When calcium iron iodide (CaFe2I8) in C2/m is calculated with r2SCAN+U+rVV10, the atomic volume is 40.8 Å³ per atom.
When potassium lanthanum sulfide (KLaS2) in R-3m (under uniaxial strain of +3% in the [1-100] direction) is calculated with DFT-HSE06, the calculated bandgap energy is 3.51 eV. In the lab, KLaS2 (R-3m) shows a band gap of 3.82 eV (doped, band edge in photoluminescence excitation).
When potassium indium bromide (KInBr2) in Cmcm is calculated with HSE06+D3, the calculated bandgap energy is 1.93 eV.
When the (110) surface of La2RhPdGe4 in Amm2 (4.6 Å film) is calculated with DFT-PBEsol, the vacuum work function is 3.73 eV.
We ran PET-OMAD-S (machine-learned potential) on lanthanum gallium selenide (LaGaSe2) in P21 (1 GPa) and found that its lowest q = 0 optical phonon frequency ν_opt (minus sign if imaginary) is 27.19 cm-1.
We ran DFT-r2SCAN on Ta2Nb2CN3 in Cm and found that its D(E) averaged from about 0.4 eV below to about 0.4 eV above E_F is 0.305 states/eV per atom.
We ran DFT-r2SCAN on GdPtSi in I41md and found that its net magnetic moment μ is 0.00 μB/atom.
When Cd7S6Te in R-3m is calculated with DFT-r2SCAN, the atomic volume is 21.4 Å³ per atom.
We ran DFT-r2SCAN on intermetallic Ta6NiRu in Pm-3 and found that its total DOS at the Fermi energy calculated with SOC is 0.64 per eV per atom and its E_coh with spin-orbit coupling is 7.16 eV per atom.
When a substitutional iron impurity at the strontium site (FeSr) in ordered Ba0.5Sr0.5O in R-3m is calculated with r2SCAN with HSE06 band edges, the charge-state transition level (+/0) referenced to the VBM is 2.56 eV and the charge-state transition level (+/0) under the CBM is 1.44 eV.
We ran r2SCAN shifted to the HSE06 gap on strontium silver rhodium fluoride (SrAgRhF6) in P312 and found that its lowest photon energy with direct absorption coefficient α_dir ≥ 1 μm⁻¹ is 4.34 eV, its calculated onset energy in excess of the band gap E_g is 0.06 eV, its lowest photon energy with direct absorption coefficient α_dir ≥ 10 μm⁻¹ is 7.81 eV, its absorption coefficient at 589 nm from direct transitions is 0.00 per μm and its ideal solar cell efficiency η (thickness L = 0.5 μm, direct absorption) is 0.0 %.
We ran r2SCAN+U on AlTi2O5 in Cmcm and found that its principal EFG component V_zz at the Al site is 0.36 ×10²¹ V/m², its asymmetry parameter η of the Al EFG tensor is 0.74, its magnitude of e²qQ/h at the Al site is 1.26 MHz, its highest Al NQR frequency is 0.349 MHz, its principal EFG component V_zz at the Ti site is -4.08 ×10²¹ V/m² and its asymmetry parameter η of the Ti EFG tensor is 0.60.
When Ti6Sn2ON in C2/m is calculated with DFT-r2SCAN, the DOS(E_F) is 0.66 per eV per atom.
When nickel hafnium sulfide (NiHf2S4) in Cm is calculated with DFT-r2SCAN, the root-mean-square displacement of Ni along one axis at 0 K is 0.045 angstrom, the root-mean-square displacement of Hf along one axis at 0 K is 0.032 angstrom and the root-mean-square displacement of S along one axis at 0 K is 0.046 angstrom.
We ran HSE06 + spin-orbit coupling on n-type carriers in Cu2HgGeSe2S2 in C2 and found that its max. power factor/τ (Seebeck magnitude ≥ 100 μV/K, T = 300 K) is 1.3 ×10¹⁰ W/(m K² s), its max. power factor/τ (Seebeck magnitude ≥ 100 μV/K, T = 600 K) is 3.4 ×10¹⁰ W/(m K² s) and its max. power factor/τ (Seebeck magnitude ≥ 100 μV/K, T = 900 K) is 13 ×10¹⁰ W/(m K² s).
When potassium strontium arsenide (KSrAs) in P4/nmm (keeping the KSrSb lattice) is calculated with DFT-r2SCAN, the hole conductivity effective mass (directional harmonic mean) is 1.220 m0 and the median ħω of optical transitions is 3.332 eV.
We ran r2SCAN + spin-orbit coupling on In2TeSe4 in I4/m and found that its undoped thermopower S at 900 K with relaxation time inversely proportional to the DOS is -891 uV/K.
We ran HSE12s on intermetallic Cu7Ga in Fm-3m and found that its lowest q = 0 optical phonon frequency ν_opt (minus sign if imaginary) is 98.74 cm-1.
We ran DFT-HSE06 on a (11-20) slab of iridium indium oxide (Ir2InO6) in P-31m (thickness t = 7.7 Å) (remark: doubtful: the cells may differ in a second way, such as a distortion that only some of them made, so their differences needn't come from the stated change) and found that its net magnetic moment μ is 0.19 μB/atom.
When intermetallic ScNiRhIn in F-43m is calculated with DFT-r2SCAN, the magnetisation μ_0M is 0.10 T and the DOS spin polarization at E_F is -27 %.
We ran DFT-r2SCAN on magnesium cadmium mercury selenide (MgCdHg2Se4) in I-42m and found that its lowest q = 0 optical phonon frequency ν_opt (minus sign if imaginary) is 21.78 cm-1.
When strontium yttrium silver sulfide (SrYAgS3) in Cmcm is calculated with DFT-HSE06, the calculated bandgap energy is 2.65 eV.
When TiAl3-type NbGa3(001) on hexagonal Ho(10-10) is calculated with r2SCAN+rVV10, the ideal work of separation is 3.16 J m⁻², the shortest interatomic distance across the interface is 2.76 angstrom and the work function difference (film minus the substrate) is 1.22 eV.
We ran r2SCAN+rVV10 on Y2TeSe2 (011) in Immm and found that its VBM depth below vacuum is 5.82 eV.